First-principles data

Formula & Symmetry & Theory & Result & measured \\
\hline
Ba2TeSe5 & Pmmn & HSE06 & calculated min. direct gap 1.96 eV; calculated fundamental gap including spin–orbit effects 1.92 eV & - \\
CaPb3Br8 & R-3m & HSE06 & calculated min. direct gap 3.46 eV; calculated fundamental gap including spin–orbit effects 2.89 eV; calculated Eg^dir (with SOC) 2.89 eV & - \\
Ac3O4At & P4/mmm & HSE06 & calculated min. direct gap 3.66 eV; calculated fundamental gap including spin–orbit effects 2.84 eV; calculated Eg^dir (with SOC) 2.89 eV & - \\
Rb3EuF6 & R-3m & HSE06 & calculated min. direct gap 5.31 eV & - \\
Cs2TaBr4F2 & C2/m & HSE06 & calculated min. direct gap 2.55 eV & - \\
C2H14F4N2O2V & P-1 & HSE06 & calculated min. direct gap 4.44 eV & - \\
TlCd5O(OH)6F5 & Pm & HSE06 & calculated min. direct gap 2.75 eV; calculated fundamental gap including spin–orbit effects 2.75 eV & - \\
ThH2Se & Pmmn & HSE06 & calculated min. direct gap 2.29 eV; calculated fundamental gap including spin–orbit effects 1.96 eV; calculated Eg^dir (with SOC) 2.14 eV & - \\
Tl2NpO4 & I4/mmm & HSE06 & calculated min. direct gap 2.80 eV & - \\
YScGe2O7 & C2 & HSE06 & calculated min. direct gap 5.95 eV; calculated fundamental gap including spin–orbit effects 5.95 eV & - \\
Gd4O4Se3 & Amm2 & HSE06 & calculated min. direct gap 2.07 eV & Gd4O4Se3 (C2/m): band gap 1.46 eV (powder, diffuse reflectance) \\
KYO2 & R-3m & HSE06 & calculated min. direct gap 5.81 eV & - \\